Crystal & Symmetry & System & Method & Remark & Result & experiment \\
\hline
BaAl2 & Fd-3m & compare: elements & GGA-PBEsol & - & GGA-PBEsol atomic volume 24.62 Å^3/atom; PBEsol formation energy -0.256 eV per atom & - \\
B20 AlPd & - & compare: mixture & GGA-PBEsol & - & GGA-PBEsol atomic volume 14.27 Å^3/atom; PBEsol formation energy -0.936 eV per atom & AlPd (phase not stated): formation enthalpy -185 kJ/mol \\
cubic Pd$_2$MgY & Fm-3m, No. 225 & compare: mixture & GGA-PBEsol & - & GGA-PBEsol atomic volume 18.48 Å^3/atom; PBEsol formation energy -0.776 eV per atom & - \\
tetragonal PdHf$_2$H$_2$ & I4/mmm, No. 139 & compare: mixture & GGA-PBEsol & - & GGA-PBEsol atomic volume 12.19 Å^3/atom; PBEsol formation energy -0.588 eV per atom & - \\
Cr2P2O7 & C2/m & compare: mixture & GGA-PBEsol & - & GGA-PBEsol atomic volume 11.77 Å^3/atom; PBEsol formation energy -1.938 eV per atom; highest PBEsol on-site magnetic moment 2.97 μ_B & Cr2P2O7 (C2/c): volume 11.83 Å³/atom (140 K, diffraction) \\
hexagonal MnPO$_3$F & P6$_3$mc, No. 186 & compare: mixture & GGA-PBEsol & - & GGA-PBEsol atomic volume 12.06 Å^3/atom; PBEsol formation energy -2.087 eV per atom; highest PBEsol on-site magnetic moment 4.14 μ_B & - \\
Dy5Pd2Bi & I4/mcm & compare: mixture & GGA-PBEsol & 4f levels left out & GGA-PBEsol atomic volume 25.03 Å^3/atom; PBEsol formation energy -0.715 eV per atom & - \\
tetragonal YB$_4$ (yttrium tetraboride) & P4/mbm, No. 127 & compare: elements & GGA-PBEsol & - & GGA-PBEsol atomic volume 9.95 Å^3/atom; PBEsol formation energy -0.625 eV per atom & volume 10.16 Å³/atom (diffraction), formation enthalpy -261.7 kJ/mol (UB4 type, 298 K, reaction calorimetry with Pt) \\
cubic CuTe (copper monotelluride) & F-43m, No. 216 & compare: structure & GGA-PBEsol & - & GGA-PBEsol atomic volume 24.22 Å^3/atom; PBEsol formation energy 0.021 eV per atom & CuTe (Pmmn): volume 22.45 Å³/atom (diffraction), formation enthalpy -23.19 kJ/mol, or -0.1202 eV/atom (powder, 298 K, high-speed emf) \\
MgBe4TeSe4 & P21 & compare: mixture & GGA-PBEsol & - & GGA-PBEsol atomic volume 19.49 Å^3/atom; PBEsol formation energy -0.765 eV per atom & - \\
K2Nb2Si3O12 & P213 & compare: mixture & GGA-PBEsol & - & GGA-PBEsol atomic volume 13.86 Å^3/atom; PBEsol formation energy -2.731 eV per atom & - \\
cubic Ni$_3$W$_3$C & Fd-3m, No. 227 & compare: mixture & GGA-PBEsol & - & GGA-PBEsol atomic volume 11.78 Å^3/atom; PBEsol formation energy -0.088 eV per atom & - \\
cubic Al$_3$Sc$_3$Fe$_2$O$_{12}$ & Ia-3d, No. 230 & compare: mixture & GGA-PBEsol & - & GGA-PBEsol atomic volume 10.31 Å^3/atom; PBEsol formation energy -2.727 eV per atom; highest PBEsol on-site magnetic moment 3.78 μ_B & - \\
tetragonal ReV$_2$LiO$_9$ & P4/n, No. 85 & compare: mixture & GGA-PBEsol & - & GGA-PBEsol atomic volume 14.59 Å^3/atom; PBEsol formation energy -2.089 eV per atom & - \\